[r2SCAN] ZrTi2Ru3 [#123]: bulk modulus = 214 GPa
[HSE06] SrNi2Zn3 [P6/mmm]: volume = 16.9 Å³ per atom
[PBEsol] Ni3Pd5Te [#12] (remark: the magnetic order is undecided): largest atomic moment = 0.66 μB, magnetisation = 0.20 T, size of the spin polarisation at Fermi level = 45 %, lead of parallel spins over the best other order = 0.0 meV per magnetic atom
[r2SCAN] Ca2TeO5 [#15]: mean electron effective mass = 0.58 electron masses
[r2SCAN] Rh5Cd2SiB2 [#25], ISPIN = 1: volume = 13.2 Å³ per atom
[LDA] KInI3 [#146] (remark: doubtful: the gap is so narrow that the bands may be inverted): mean electron effective mass = 0.29 electron masses
[r2SCAN with HSE06 band edges] MgIn/Ge(001) metal-semiconductor junction (remark: this method failed its lab check): electron barrier = 0.39 eV
[PBEsol] Al3SbAs2 [#119]: hole mass (harmonic mean over directions) = 0.208 m_e, shear modulus (Hill average) = 35.27 GPa, Young's modulus (Hill average) = 89.53 GPa, elastic constant C11 = 119.1 GPa, elastic constant C12 = 27.17 GPa
[r2SCAN] RuO3 (10-10) surface [#182], terminated by half a layer of O, with RuO2 beneath: tensile surface stress averaged over directions = -2.1 N/m
[HSE06] Nd4OS4Cl2 [#36] (remark: 4f levels left out): computed band gap = 3.78 eV
[r2SCAN] VRhPt4 [#36]: elastic constant (C11) = 344 GPa, elastic constant (C12) = 199 GPa, elastic constant (C13) = 203 GPa, elastic constant (C22) = 356 GPa, elastic constant (C23) = 185 GPa, elastic constant (C33) = 368 GPa
[r2SCAN] Ti3ZnC [#63]: volume = 14.0 Å³ per atom
[r2SCAN] Ni15Cu4Ga [#123]: states at the Fermi level per eV per atom of its element (Ni 3d) = 0.82, states at the Fermi level per eV per atom of its element (Cu 3d) = 0.24, states at the Fermi level per eV per atom of its element (Ga 4s) = 0.11, states at the Fermi level per eV per atom of its element (Ga 4p) = 0.17
[HSE06 with r2SCAN's spin-orbit shift] vertical HfNI/HgI2 heterostructure of monolayers: computed lower sheet's gap = 2.560 eV, computed upper sheet's gap = 1.367 eV
[r2SCAN+rVV10 with HSE06 band edges] β-PbO [Pbcm], Li on Pb's site (remark: further charges may be stable): transition level above valence band (0/-1) = 0.48 eV, transition level below conduction band (0/-1) = 2.48 eV
[r2SCAN] Hf2TaIn [#123]: field gradient Vzz (Hf) = 2.42 ×10²¹ V/m², field gradient's asymmetry (Hf) = 0.00, quadrupole coupling size (Hf) = 197 MHz, highest NQR line (Hf) = 42.3 MHz, field gradient Vzz (Ta) = 30.7 ×10²¹ V/m², field gradient's asymmetry (Ta) = 0.00
[r2SCAN] LiAlCr4S8 [F-43m]: mean Bader charge (Li) = 0.88 e, mean Bader charge (Al) = 2.33 e, mean Bader charge (Cr) = 1.42 e, mean Bader charge (S) = -1.11 e
[PBEsol] CrCo2 (010) surface [#63], 19.1 Å thick film: mean distance to the nearest neighbour = 2.408 Å, distance between the film's outermost nuclei = 17.67 Å, shortest distance between two atoms = 2.386 Å
[r2SCAN+rVV10] vulcanite CuTe [Pmmn]: volume = 22.7 Å³ per atom [lab value: volume 21.37 Å³/atom (diffraction)]
[r2SCAN with HSE06 band edges] c-BN, Si at the B position, growth conditions most conducive to defect formation (remark: further charges may be stable): formation energy with Fermi level at valence band top (charge +1) = -0.40 eV
[HSE06@PBE] InAl5Sb6 [#6]: computed smallest direct gap = 1.735 eV
[PBEsol+D3+SOC] SeS [P1], +1.5% biaxial strain in the (010) plane: computed smallest direct gap = 1.760 eV
[SCAN] HfTiNi2Si2 [#38]: density of states within about 0.2 eV of the Fermi level = 0.522 states/eV per atom
[r2SCAN] C [Fd-3m], Mg on C's site next to P on C's site: binding energy (positive if they attract) (Mg_C(0) + P_C(+1) → Mg_C–P_C(+1)) = 1.55 eV, binding energy (positive if they attract) (Mg_C(-1) + P_C(+1) → Mg_C–P_C(0)) = 1.51 eV, binding energy (positive if they attract) (Mg_C(-2) + P_C(+1) → Mg_C–P_C(-1)) = 1.40 eV
[r2SCAN+rVV10] Ca4GeSe5 (110) surface [#79], terminated by half a layer of GeSe, with CaSe beneath: outer atoms move out from slab middle (Ge) = -0.25 Å, outer atoms move out from slab middle (Se) = -0.01 Å
[r2SCAN+rVV10] C29H35NO6 [#1]: electron density of states mass = 9.9 m_e, effective density of conduction states at 300 K = 7.8e+20 per cm³, distance to the next conduction band = 0.50 eV, hole density of states mass = 16 m_e, effective density of valence states at 300 K = 1.7e+21 per cm³, distance to the next valence band = 0.91 eV
[r2SCAN] V5Cr4Co [#123]: computed band gap = 0.00 eV
[r2SCAN + SOC] rock-salt CrN [Fm-3m]: orbital moments (spins along [1 −1 0], Cr) = -0.022 μB
[r2SCAN+rVV10] Fr2Li3Br5 [#12]: electrons per atom (filled shells, Br 4p) = 5.8, band centre from the valence band top (filled shells, Br 4p) = -0.96 eV
[PBEsol] LiKPb2Cl6 [R3]: volume = 28.7 Å³ per atom
[LDA] Sn3Si5CGe7 [Cm], neutral Si vacancy (site 3 of 5), 48-atom cell: density of states within about 0.4 eV of the Fermi level = 0.171 states/eV per atom
[r2SCAN] Pd7Bi3 [#12]: interband ε2 (0.5 eV) = 94, interband ε2 (0.75 eV) = 67, interband ε2 (1 eV) = 45, interband ε2 (1.25 eV) = 35, interband ε2 (1.5 eV) = 29, interband ε2 (2 eV) = 24